First-principles data

Compound & Symmetry & Case & Theory & Remark & Result & experiment \\
\hline
NiBiIn4 & P4/mmm & - & HSE06 & - & minimum optical phonon frequency ω_min at the Γ point (imaginary modes negative) 42.28 1/cm & - \\
NaNO3 & Pnma & (102) surface & r2SCAN+rVV10 & - & surface ionisation energy 6.51 eV & - \\
SnIn4 & C2/m & (001) in-plane biaxial strain of +0.75% & AM05 & - & V/N 26.2 Å³/atom & - \\
HgBeS2 & Cm & (001) in-plane biaxial strain of -0.75% & PBEsol & - & minimum optical phonon frequency ω_min at the Γ point (imaginary modes negative) 22.42 1/cm & - \\
Fe4TaTi5 & P4/mmm & - & r2SCAN & - & product of resistivity and electron mean free path along the least favourable axis 41.1 ×10⁻¹⁶ Ω m² & - \\
TaCo2B & P21/c & (001) surface, ending in Ta over B & r2SCAN & - & mean tensile surface stress (τ11 + τ22)/2 3.3 N/m & - \\
InAu2LaO4 & P2/c & - & r2SCAN & - & volumetric mass density 9.05 g/cm3; formation energy ΔEcp relative to the most competing phases 201 meV per atom; cohesive energy 4.71 eV per atom & - \\
Sr2SnSbS5 & Cmc21 & - & r2SCAN+rVV10 & - & ΔEf -1.27 eV per atom & - \\
MgBiCsTe3 & P21/m & - & r2SCAN+rVV10 & - & mean Bader effective charge QB of Cs 0.78 e; mean Bader effective charge QB of Bi 0.85 e; mean Bader effective charge QB of Mg 1.59 e; mean Bader effective charge QB of Te -1.08 e & - \\
NbNi3/H-terminated diamond(110) interface & - & - & r2SCAN with HSE06 band edges & this method failed its lab check & n-SBH 4.36 eV; p-SBH 0.93 eV & - \\
Cu5Rh6Sb & Cmmm & - & r2SCAN & - & Rh-4d N(EF) per eV per Rh atom 1.53; Cu-3d N(EF) per eV per Cu atom 0.51; Sb-5s N(EF) per eV per Sb atom 0.037; Sb-5p N(EF) per eV per Sb atom 0.14 & - \\
ZnCd3Se4 & R3m & - & HSE06 & - & minimum optical phonon frequency ω_min at the Γ point (imaginary modes negative) 30.51 1/cm & - \\
Al3Ti6C2N & Cm & - & r2SCAN & - & density of electronic states g(E) within roughly 0.4 eV on either side of the Fermi level 0.425 states/eV per atom & - \\
Pt3Y7 & P63mc & - & r2SCAN & - & magnetic moment 0.25 Bohr magnetons per atom & - \\
SnZnIrCa & Cmc21 & - & r2SCAN & - & density of states at the Fermi level with spin-orbit coupling 0.44 per eV per atom & - \\
Y3Mg5 & Cmmm & - & r2SCAN & - & elastic shear modulus 27.2 GPa; E 67.3 GPa; Poisson's ratio 0.24; volumetric mass density 3.04 g/cm3; bulk modulus of elasticity 42.5 GPa; A^U 2.2 & - \\
PtSr6Ba3 & R-3m & - & r2SCAN & - & average Bader volume of Ba 64.7 Å3; average Bader volume of Sr 47.9 Å3; average Bader volume of Pt 68.2 Å3 & - \\
amorphous Ta2O5 & - & O self-interstitial (O(i)), site-averaged, EF at the VBM, chemical potential referenced to molecular O2 & HSE06 & this method failed its lab check; a learned potential made the glass & ΔEf (charge state +1) -0.71 eV; ΔEf (charge state 0) 1.14 eV; ΔEf (charge state -1) 3.58 eV; ΔEf (charge state -2) 5.19 eV & - \\
MoScSr2O6 & C2/m & - & HSE06 & - & highest Mo on-site moment magnitude within atom-centered spheres 0.49 Bohr magnetons & - \\
Y2La2Ge2O & I4/mmm & - & r2SCAN & - & unit cell dimension a 4.571 Å; c-axis lattice parameter 16.37 Å & - \\
IrMn2 & I4/mmm & - & r2SCAN & - & elastic shear modulus 99 GPa; E 239 GPa & - \\
La2Pd2In & Immm & - & r2SCAN & - & ΔEf -0.85 eV per atom & - \\
Ga4Pd3Ca2 & Fmmm & - & r2SCAN & - & real part of the relative permittivity at 633 nm -12; ε″(633 nm) 15 & - \\
InLi2RbCl6 & R-3 & (11-20)-oriented surface, slab thickness = 9.6 Å & HSE06 & - & calculated bandgap 4.74 eV & - \\
MgOHF & Pnma & - & r2SCAN & - & shortest O–H distance 0.96 Å; shortest Mg–F distance 2.01 Å & - \\
AuTi3N & P63/mmc & - & PET-OMat-S (machine-learned potential) & - & minimum optical phonon frequency ω_min at the Γ point (imaginary modes negative) 29.82 1/cm & - \\
Ce(TeO3)2 & P21/c & - & r2SCAN & - & C11 113 GPa; C12 31.4 GPa; C13 24.1 GPa; C22 102 GPa; C23 27.3 GPa; C33 56.9 GPa & - \\
In2AlGaSe6 & P1 & at 4 GPa & PBEsol & - & minimum optical phonon frequency ω_min at the Γ point (imaginary modes negative) 44.89 1/cm & - \\
tetragonal WBaO4 & - & - & rVV10 & - & bulk modulus 65 GPa & bulk modulus 52 GPa (scheelite, 300 K, powder x-ray diffraction under pressure) \\
Pd & - & (110) in-plane biaxial strain of -1.6% & AM05 & - & V/N 14.3 Å³/atom & unstrained Pd (Fm-3m): volume 14.75 Å³/atom (diffraction) \\
TiCaO3 & R3c & - & r2SCAN & - & static relative permittivity 52.3 & TiCaO3 (perovskite, Pnma): static permittivity 165 (298 K) \\
PbNaClF2 & Cmcm & - & r2SCAN & - & mean Bader effective charge QB of Na 0.91 e; mean Bader effective charge QB of Pb 1.51 e; mean Bader effective charge QB of Cl -0.79 e; mean Bader effective charge QB of F -0.81 e & - \\